compound	space group	case	functional	remark	volume [Å³ per atom]	observed
W2Pt2AlCu	P21/m	2 + 2 superlattice	EAM (force field)	-	15	-
Sc3ZrCu2	No. 123	-1.2% (001) biaxial strain	HSE06 hybrid DFT	-	19	-
Ni8Al3B	No. 89	-	MS1	-	11	-
C16H12N2NiO8S4	No. 2	-	r2SCAN+rVV10	-	11	volume 11.45 Å³/atom (173 K, diffraction)
cubic antiperovskite Ca3AsN	-	-	r2SCAN meta-GGA	-	21	Ca3AsN (Pnma): volume 21.45 Å³/atom (diffraction)
Sr3Ga3TaSi2O14	No. 150	-	r2SCAN meta-GGA	-	13	volume 13.15 Å³/atom (diffraction)
CuAsF5	No. 15	-	rVV10	not the ground state	14	-
SrNd2B15H2	No. 139	-	r2SCAN meta-GGA	-	10	-